## hexagonal Pt₂GaSb (P6̄m2)
DFT (r2SCAN) results
remark: metallic, and in good metals electrons carry most of the heat
bulk over shear modulus: 3.29
longitudinal sound speed: 4.08 km/s
transverse sound speed: 1.90 km/s
mean sound speed: 2.14 km/s
Debye temperature: 239 K
minimum lattice thermal conductivity: 0.62 W/(m K)

## RaBa4Nb2O9 (I4mm), spin-orbit: if heavy
the Boltzmann equation for a metal (r²SCAN, scaled by Ziman's formula, with PBEsol's spin-orbit correction) results
phonon-limited resistivity at 77 K by Ziman's formula in r2SCAN, with any correction for spin-orbit coupling: 2.73 μΩ cm

## δ′-SrSiO₃ (P2₁/c), Al substituting for Si (Al_Si), crystallographic site 4e, x/a = 0.16, y/b = 0.09, z/c = 0.41
r²SCAN with HSE06 band edges results
emission width at 300 K (electron capture at charge 0): 0.64 eV

## hexagonal Mg₂IrAl₃ (P6₃/mmc)
DFT (r2SCAN) results
states at the Fermi level: 0.41 per eV per atom

## CuIn2AsTe2 (I-4m2)
DFT (r2SCAN) results
bulk modulus: 52 GPa

## orthorhombic ScPtZn₂(021) (Pmmn), outermost layer PtZn, subsurface ScZn
DFT (r2SCAN) results
work function: 4.15 eV

## orthorhombic Ag₂SbTe₂Se(110) (Cmc2₁), 12.4 Å thick film
hybrid DFT (HSE06) results
calculated band gap: 0.00 eV

## hexagonal Pt₂GaSi₂ (P6₃/mmc)
DFT (r2SCAN) results
mean Bader charge (Pt): -1.73 e
mean Bader charge (Ga): 0.71 e
mean Bader charge (Si): 1.38 e

## Cs2KPaSe4 (P2/m)
r²SCAN+rVV10 shifted to the HSE06 gap results
calculated onset above band gap: 0.34 eV
onset of direct absorption at 10 per μm: 3.04 eV
direct absorption at 589 nm: 0.00 per μm
efficiency of an ideal solar cell 0.5 μm thick by direct absorption: 9.8 %

## ZrVSi (P4/nmm)
DFT (r2SCAN) results
volume: 16.3 Å³/atom
measured: volume = 16.41 Å³/atom (diffraction)

## tetragonal Mo₅RhIr₄ (P4/mmm)
DFT (r2SCAN) results
bulk modulus: 324 GPa

## cubic FeBe₅ (F4̄3m)
DFT (r2SCAN) results
bulk modulus: 127 GPa

## trigonal Mn₃Si₂Te₆ (P3̄1c)
hybrid DFT (HSE06) results
remark: not the ground state
calculated band gap: 0.00 eV

## Ti5Ru3 (P4/mmm), +0.8% biaxial strain in the (100) plane
DFT-PBEsol results
volume: 14.8 Å³/atom

## tetragonal LaMg₂Ge₂ (P4/mmm)
DFT (r2SCAN) results
reflectance (450 nm): 53 %
reflectance (550 nm): 54 %
reflectance (633 nm): 52 %
reflectance (650 nm): 51 %

## tetragonal Ca₂ScPd₄Ge₃ (P4̄m2)
DFT (r2SCAN) results
volume: 19.3 Å³/atom

## strontium fluoride (110) (Fm3̄m)/AlInN₂ (100) (Pmc2₁) [wurtzite (11-20)]
r²SCAN+rVV10 results
work of separation: 1.05 J/m²
shortest distance across: 1.78 Å
interface dipole: -2.60 eV

## hexagonal Y₂TaIr₃ (P6₃/mmc)
DFT (r2SCAN) results
reflectance (450 nm): 51 %
reflectance (550 nm): 52 %
reflectance (633 nm): 54 %
reflectance (650 nm): 53 %

## SnGeTe2 (Pm), Te 3d5/2 core level
hybrid DFT (HSE06) results
binding energy from the valence band top: 569.86 eV

## triclinic C₁₀H₁₀O₃ (P1̄)
hybrid DFT (HSE06) results
calculated band gap: 3.05 eV

## tetragonal Hf₂NiAl₈ (P4/mmm)
DFT (r2SCAN) results
states at the Fermi level: 0.37 per eV per atom

## amorphous Si90B10 oxynitride with 25% N
r²SCAN+rVV10 results
remark: a learned potential made the glass
harmonic heat capacity (100 K): 0.236 J/(g K)
harmonic heat capacity (150 K): 0.388 J/(g K)
harmonic heat capacity (200 K): 0.521 J/(g K)
harmonic heat capacity (250 K): 0.635 J/(g K)
harmonic heat capacity (300 K): 0.732 J/(g K)
harmonic heat capacity (400 K): 0.882 J/(g K)

## rutile SnO₂ (P4₂/mnm), H substituting for O (H_O)
hybrid DFT (HSE06) results
remark: further charges may be stable
transition level below conduction band (+1/0): 0.03 eV
measured: SnO2 (P42/mnm): defect level below the conduction band = 50 meV (for H, donor, activation energy, seen after H2 exposure)

## hexagonal GdAgSi(101̄0) (P6̄2m), outermost layer half a plane of Ag, subsurface Si and, on the other side, outermost layer half a plane of Ag, subsurface GdAgSi
DFT (r2SCAN) results
mean surface energy: 1.44 J/m²
mean tensile surface stress averaged over directions: 0.7 N/m